Simulation summary

[B3LYP] GaAl2N3 (I-4m2), +0.8% uniaxial strain along [100]: computed bandgap = 5.04 eV; vs experiment: GaAl2N3 (alloy, P63mc): band gap = 4.87 eV (film, optical transmittance and reflectance)
[hybrid DFT (HSE06)] Ni2GeO4 (Fd-3m), -1% biaxial strain in the (001) plane: computed bandgap = 3.79 eV
[hybrid DFT (HSE06)] monoclinic Ba4PNI2 (P2/m): computed bandgap = 1.77 eV
[hybrid DFT (HSE06)] 1T-ZrTe2 (P-3m1): computed bandgap = 0.00 eV
[HSE06 with spin-orbit coupling] tetragonal MgAg2GeTe4 (I-42m): computed bandgap = 0.54 eV
[hybrid DFT (HSE06)] InTiSe2 (R-3m): computed bandgap = 0.00 eV
[DFT (r2SCAN)] tetragonal AlNiCu2S4 (P-42m): computed bandgap = 0.00 eV
[hybrid DFT (HSE06)] rhombohedral Ga7Te10 (R32): computed bandgap = 1.59 eV
[hybrid DFT (HSE06)] monoclinic Zr2Y3CaN6(100) slab (C2/m), thickness t = 14.2 Å: computed bandgap = 0.00 eV
[hybrid DFT (HSE06)] Sn2GeSi3N8 (Cc): computed bandgap = 3.50 eV
[r2SCAN+U] tetragonal HfFe2F8 (I-42m): computed bandgap = 3.37 eV
[hybrid DFT (HSE06)] tetragonal PdCs3H7 (P4/mbm): computed bandgap = 2.99 eV
[r2SCAN+rVV10] monoclinic RbICl6 (C2/c): computed bandgap = 2.38 eV
[hybrid DFT (HSE06)] triclinic Ga4Y4O11 (P1): computed bandgap = 2.74 eV
[hybrid DFT (HSE06)] orthorhombic bismuth oxide (Pccn): computed bandgap = 3.19 eV; vs experiment: Bi2O3 (phase not stated): band gap = 2.8 eV (n-type electrode)
[GW (G0W0@r2SCAN)] cubic magnesium gallium selenide (Fd-3m): computed bandgap = 1.66 eV; vs experiment: MgGa2Se4 (defect chalcopyrite-like, tetragonal, I-4): band gap = 2.96 eV (powder, 300 K, UV-Vis-NIR diffuse reflectance)
[hybrid DFT (HSE06)] MoVSe4 (P-6m2), on the lattice of MoVS4 (remark: doubtful): computed bandgap = 0.39 eV
[r2SCAN+U] Gd2MnCrO6 (P21/c): computed bandgap = 0.90 eV
[DFT (r2SCAN)] Hf2Co3Cu4 (Fmmm): computed bandgap = 0.00 eV
[hybrid DFT (HSE06)] cubic Rb3CsO2 (Pn-3m): computed bandgap = 2.67 eV
[RS-DDH] tetragonal Mo2PbSrO8 (I-4), uniaxially strained by -0.8% along [001]: computed bandgap = 4.95 eV
[hybrid DFT (HSE06)] monoclinic Cd2Zn3S2Te3 (Cm): computed bandgap = 1.48 eV
[hybrid DFT (HSE06)] tetragonal CdTl2F4 (I4/mmm), at the lattice parameters of Tl2ZnF4: computed bandgap = 4.57 eV
[evGW0@r2SCAN] monoclinic Pb6SeSTe4 (C2/m): computed bandgap = 0.97 eV
[hybrid DFT (HSE06)] monoclinic CrFeTlS3 (P2_1/m): computed bandgap = 0.21 eV
[hybrid DFT (HSE06)] tetragonal RhCePO (P4/nmm): computed bandgap = 0.00 eV
[HSE03] tetragonal AlGaAs2 (P-4m2), +1.8% shear deformation between [100] and [001]: computed bandgap = 1.75 eV
[rSCAN] SrAg2S2 (P-3m1): computed bandgap = 1.23 eV
[hybrid DFT (HSE06)] monoclinic Hf3Ba2O8 (C2/m): computed bandgap = 5.70 eV
[hybrid DFT (HSE06)] triclinic Al2In2Cu4S6TeSe (P1), pressurized to 1 GPa: computed bandgap = 1.87 eV
[DFT (PBEsol)] trigonal PdCoSrO6 (P312): computed bandgap = 0.00 eV
[WC] Co5AlIn2 (I4/mmm): computed bandgap = 0.00 eV